Experiment gives CoSe (P63/mmc) a volume of 15.12 Å³/atom (diffraction).
Q: What does LDA give for CoSe [No. 194]?
A: The mean atomic volume is 14 Å^3/atom.

Q: What does r²SCAN give for TaPdPt2 [No. 11]?
A: The mean atomic volume is 15 Å^3/atom.

Task: estimate the r²SCAN result for SrZnAsF [No. 129].
Answer: mean atomic volume 19 Å^3/atom

Task: estimate the r2SCAN+rVV10 result for Mg2CoH5 [No. 107].
Answer: mean atomic volume 8 Å^3/atom

In experiments on MgB2 (P6/mmm), the volume is 9.68 Å³/atom (diffraction).
Task: estimate the LDA result for hexagonal MgB2.
Answer: mean atomic volume 9 Å^3/atom

Task: estimate the revPBE result for InGaN2 [No. 115].
Answer: mean atomic volume 14 Å^3/atom

When unstrained PdTe (P63/mmc) is measured, the volume is 21.17 Å³/atom (diffraction).
Task: estimate the r²SCAN result for kotulskite (PdTe) [P63/mmc] (+0.75% biaxial strain in the (0001) plane).
Answer: mean atomic volume 22 Å^3/atom

Q: What does r2SCAN+rVV10 give for BaPH [P21/m]?
A: The mean atomic volume is 24 Å^3/atom.